DFT results

compound; space group; case; functional; remark; result; lab value
HgCdSSe; R3m, rhombohedral; -; DFT-r2SCAN; -; heat of formation -0.49 eV atom⁻¹; -
Hf2Ti2Cr3N7; R3m; As substituting for N (site 6 of 7), 14.3% As; PBEsol+DMFT; -; "maximum long-time d-shell magnetic moment in the paramagnetic phase 2.194 Bohr magnetons; instantaneous d-shell moment (maximum over sites) 2.617 Bohr magnetons"; -
K2Bi8Se13; C2/m; at 300 K; r²SCAN+rVV10; -; "phononic part of the thermal conductivity for heat flow along the crystallographic a axis 0.82 W m-1 K-1; phonon thermal conductivity along b 1.6 W m-1 K-1; lattice thermal conductivity along the c axis 0.53 W m-1 K-1"; K2Bi8Se13 (β, P21/m): thermal conductivity 1.28 W/(m K) (polycrystal, 298 K, total, undoped), thermal conductivity 1.28 W/(m K) (298 K)
BaAg2TiSe3S; P1; -; r²SCAN+rVV10 and r²SCAN; signs depend on the cell's orientation; "e11 component of the piezoelectric stress tensor -0.01 C/m²; e12 component of the piezoelectric stress tensor -0.11 C/m²; e13 component of the piezoelectric stress tensor 0.05 C/m²; e14 component of the piezoelectric stress tensor -0.04 C/m²; e15 component of the piezoelectric stress tensor 0.12 C/m²; e16 component of the piezoelectric stress tensor -0.01 C/m²"; -
Y5Te; -; (110)-oriented film, ca. 13 Å thick; DFT-HSE06; -; work function 2.82 eV; -
Mo2(PO4)3; P1, triclinic; -; r²SCAN+U; -; "stiffness matrix element C45 -9.6 GPa; stiffness matrix element C46 8.4 GPa; stiffness matrix element C56 -7.1 GPa"; -
C14H12F12I2N2; P-1, triclinic; -; r²SCAN+rVV10; -; "stiffness matrix element C44 14.3 GPa; stiffness matrix element C55 9.3 GPa; stiffness matrix element C66 4.8 GPa; stiffness matrix element C14 7.9 GPa; stiffness matrix element C15 2.7 GPa; stiffness matrix element C16 2.2 GPa"; -
La2Cu2Al; P4/mbm, tetragonal; -; DFT-r2SCAN; -; "interband ε2 at 3 eV 11; interband ε2 at 5 eV 6.0"; -
perovskite LaZrO2N; -; -; DFT-r2SCAN; -; "√⟨u²⟩ per Cartesian component for La at 298 K 0.082 Å; √⟨u²⟩ per Cartesian component for Zr at 298 K 0.061 Å; √⟨u²⟩ per Cartesian component for O at 298 K 0.089 Å; √⟨u²⟩ per Cartesian component for N at 298 K 0.089 Å"; -
BiMn2Cl8; P-1, triclinic; -; r²SCAN+U+rVV10; -; "E_hull 58 meV per atom; theoretical density 3.37 g cm⁻³; formation enthalpy with spin-orbit coupling -1.220 eV atom⁻¹"; -
Hf2ON2; P1, triclinic; -; DFT-r2SCAN; -; "hole eff. mass (21° from ab-plane normal) 1.2 m0; hole effective mass along a direction 21° from [1−10] 2.6 m0; hole effective mass along a direction 5° from [110] 11 m0"; -
KSr3Br7; Cmcm, orthorhombic; -; r²SCAN+rVV10; -; "EFG Vzz (K) 2.70 ×10²¹ V/m²; potassium electric field gradient (EFG) asymmetry parameter 0.37; magnitude of the K quadrupole coupling constant 3.93 MHz; highest NQR transition frequency for K 2.01 MHz"; -
Cd2AuZn3; R-3m, rhombohedral; under biaxial strain of -1% in the (0001) plane; DFT-r2SCAN; -; "a 5.262 Å; length of lattice vector c 12.71 Å; theoretical density 10.10 g cm⁻³; average nearest-neighbor distance 2.758 Å; d_min(Cd–first shell) 3.060 Å; largest Cd–ligand distance in the first coordination shell 3.223 Å"; -
V2Sn2S5Se3; Pm, monoclinic; arsenic replacing selenium (site 2 of 3), sublattice concentration 1/6; HSE12s; -; "net spin magnetisation per cell 5.489 Bohr magnetons; max. atomic spin moment ms 1.785 Bohr magnetons"; -
CaLa5Te6; C2/m, monoclinic; -; r²SCAN+rVV10; -; cell volume per atom 33.4 A^3/atom; -
Pb2In2Si2O9; Pna21; -; DFT-r2SCAN; -; cell volume per atom 14.3 A^3/atom; volume 14.01 Å³/atom (diffraction)
Mg8Sn; I4/mmm, tetragonal; -; DFT-r2SCAN; -; worst-axis resistivity scaling figure of merit ρ0 × λ 12.5 ×10⁻¹⁶ Ω m²; -
Sr3Pd2Au2Ge4; Immm; -; DFT-r2SCAN; -; bulk elastic modulus 72 GPa; -
Au3AsTe4; I-42m, tetragonal; -; PET-OMat-S (machine-learned potential); without LO-TO splitting; highest phonon wavenumber at q = 0 (without LO–TO splitting) 149 cm-1; -
C24H20ClNO2Se2; P-1, triclinic; -; rVV10; -; "shear modulus (VRH average) 3.35 GPa; Hill-averaged Young's modulus 8.97 GPa; ν_VRH 0.340"; -
BaSrMgSbP; Cmc21, orthorhombic; evaluated at temperature T = 600 K; r²SCAN+rVV10; -; "median heat-carrier MFP 15 nm; median heat-carrier speed 2.0 km s⁻¹; median τ of heat-carrying phonons 7.9 ps"; -
Mg2In3Sn2; P-1, triclinic; -; DFT-r2SCAN; -; "Sn 5p electron count per atom (filled states) 2.7; normalized first moment of the occupied Sn 5p projected density of states about EF -3.05 eV"; -
LaNiRhSnSb; P4/nmm, tetragonal; -; DFT-r2SCAN; -; "interband ε2 at 3 eV 11; interband ε2 at 5 eV 7.9"; -
SrCa(CO3)2; C2/c, monoclinic; -; DFT-r2SCAN; -; "shear modulus G 28.8 GPa; Young's modulus (Y) 76.3 GPa; transverse contraction ratio 0.32; theoretical density 3.29 g cm⁻³; bulk modulus (K) 71.5 GPa; universal anisotropy factor AU 1.7"; -